NaHg2TcO4 in I-4m2, tetragonal by r2SCAN+rVV10 -> effective mass of holes in the a–b plane 0.61 m_0, c-axis hole mass m_h,c 0.76 m_0
wolframite-type magnesium wolframate in P2/c, monoclinic by revPBE+D3 -> aggregate shear modulus 63.4 GPa, Young's modulus (isotropic average) 165 GPa, aggregate Poisson's ratio 0.303, elastic stiffness constant C11 217 GPa, elastic stiffness constant C12 95.2 GPa, elastic stiffness constant C13 96.0 GPa
AgIn5Se4S4 in P-42m, tetragonal by HSE06+SOC -> thermopower S (undoped, T = 900 K) -439 uV/K
CsN2H5S2O6 in P212121, orthorhombic by r2SCAN+rVV10 -> average Cs Bader charge 0.93 e, average N Bader charge -1.33 e, average H Bader charge 0.50 e, average S Bader charge 3.84 e, average O Bader charge -1.41 e
CsK4Pu3O12 in C2/m, monoclinic by r2SCAN+U -> ΔE_hull 71 meV/atom, density 5.91 g cm⁻³
Ta6CrGa2 in P-62m, hexagonal by r2SCAN meta-GGA -> Ta 5d partial density of states at the Fermi level per eV per Ta atom 0.80, Cr 3d partial density of states at the Fermi level per eV per Cr atom 1.09, Ga 4s partial density of states at the Fermi level per eV per Ga atom 0.007, Ga 4p partial density of states at the Fermi level per eV per Ga atom 0.18
Mg2InTaN4 in I-42m, tetragonal by r2SCAN meta-GGA -> peak center of the strongest Raman line 563 1/cm, Raman peak area percent (strongest line) 34, differential Raman cross section per unit volume of the strongest line 240 ×10⁻⁹ per cm per sr, summed Raman efficiency ΣS_i (all peaks) 700 ×10⁻⁹ per cm per sr, orientationally averaged clamped-ion permittivity 5.28
Er contact on Ga2AsSb(110) by r2SCAN meta-GGA -> interfacial energy -3.76 J/m2
Ge2SiSe4 in P21/c, monoclinic by HSE06 hybrid DFT -> calculated direct band gap 2.05 eV, bandgap calculated with spin–orbit coupling (SOC) 2.03 eV
Gd2HgO4 in C2/m, monoclinic by r2SCAN meta-GGA -> K_0 116 GPa
pseudocubic cadmium indium selenide by PBEsol+D3(BJ) -> calculated minimum direct energy gap 0.962 eV; vs lab value: smallest direct gap = 1.72 eV (photocurrent spectral response in a photoelectrochemical cell)
ZnGa15 in P-6m2, hexagonal by r2SCAN meta-GGA -> color coordinate L* 95, color coordinate a* -1, colour coordinate b* -1, chroma in the CIE L*a*b* colour space 1
LaYSb in P4/nmm by r2SCAN+rVV10 -> Fermi-level density of states g(E_F) in the presence of SOC 0.75 per eV per atom
Hf2Rh4Pt2B in I4/mmm, tetragonal by r2SCAN meta-GGA -> worst-axis resistivity scaling figure of merit ρ_0 × λ 19.4 ×10⁻¹⁶ Ω m²
VAgAl2(110) surface in P4/mmm, tetragonal, 9.7 Å thick layer by r2SCAN meta-GGA -> E_surf 1.57 J/m2
C12H8Br2AgN4 in P-1, triclinic by r2SCAN meta-GGA (remark: doubtful: a missing or small moment may come from starting with too little spin, or none) -> D(E) averaged from about 0.4 eV below to about 0.4 eV above E_F 0.104 states/eV per atom
ScRhZnGa in F-43m, cubic by r2SCAN meta-GGA -> elastic stiffness constant C11 145 GPa, elastic stiffness constant C12 135 GPa, elastic stiffness constant C44 101 GPa
Sr2InWO6 in P21/c, monoclinic by r2SCAN+U -> rms displacement of W along the a axis at 298 K 0.054 Å, root-mean-square displacement of tungsten atoms along b at 298 K 0.056 Å, rms displacement of W along c at 298 K 0.055 Å, rms displacement of O along the a axis at 298 K 0.087 Å, root-mean-square displacement of oxygen atoms along b at 298 K 0.094 Å, rms displacement of O along c at 298 K 0.091 Å
Fe2Co3Ge in P-3m1, trigonal by r2SCAN meta-GGA -> centroid of the Fe-projected phonon DOS 230 1/cm, centroid of the Co-projected phonon DOS 220 1/cm, centroid of the Ge-projected phonon DOS 191 1/cm
NaLa4S5 in I4/m, tetragonal by r2SCAN+U -> density 4.86 g cm⁻³, energy relative to competing phases 15 meV/atom, density of states at the Fermi energy 0.38 per eV per atom
AlAgSeS in P3m1, trigonal by HSE06 hybrid DFT -> formation enthalpy -0.73 eV/atom
1T-VSe2 in P-3m1, +2% uniaxial strain along [0001], other dimensions held by HSE12s -> calculated energy gap 0.00 eV
BaNi2S3 in Cmcm, orthorhombic by r2SCAN meta-GGA -> ΔE_hull 66 meV/atom, cohesive energy 4.44 eV/atom, density 4.65 g cm⁻³
MgNiBr4 in C2/m, monoclinic by HSE06 hybrid DFT -> calculated direct band gap 3.68 eV, bandgap calculated with spin–orbit coupling (SOC) 3.61 eV
CaAl2Si2-type BaMg2As2, conduction electrons by HSE06+SOC -> thermopower S with 1e+18 carriers/cm³ at 900 K -662 uV/K, thermopower S with 1e+19 carriers/cm³ at 900 K -464 uV/K, thermopower S with 1e+20 carriers/cm³ at 900 K -270 uV/K, thermopower S with 1e+21 carriers/cm³ at 900 K -102 uV/K
magnesium nitride chloride (Mg2NCl) in R-3m, rhombohedral by r2SCAN+SOC -> hole-band spin splitting 0.00 meV, valence-band spin-splitting constant 0.00 eV Å, spin-splitting energy ΔE (CB) 0.00 meV, linear spin-splitting coefficient of the conduction band 0.00 eV Å
CsSb(PO4)2 in P-3, trigonal, H at an interstitial site (H(i)), in the growth regime where the defect forms most readily by r2SCAN with HSE06 band edges -> formation energy (charge +1, Fermi level at VBM) -2.09 eV, formation energy (charge 0, Fermi level at VBM) 1.65 eV
NbRu2 in Fd-3m, cubic by r2SCAN meta-GGA -> softest optical mode frequency at q = 0 (negative if unstable) -128.0 1/cm
ZnTiNb2O8 in P2, monoclinic by HSE06 hybrid DFT -> ion-clamped dielectric constant 5.25, optical refractive index 2.29, n_max − n_min 0.212, below-gap reflectance 0.154, optical polarizability 18.5 Å³ per formula unit
ordered ZnSnAs0.5P1.5 in C2, monoclinic, P-site C (CP), 2b position, fractional coordinates 0, 0.78, 0.5 by DD-RSH-CAM -> (0/-) charge transition level above the VBM 0.02 eV, (0/-) charge transition level below the CBM 1.44 eV
Cu2HgSnTeS3 in Cm by HSE06 hybrid DFT -> formation enthalpy -0.35 eV/atom
FeSi3 in Cmcm by r2SCAN meta-GGA -> calculated energy gap 0.00 eV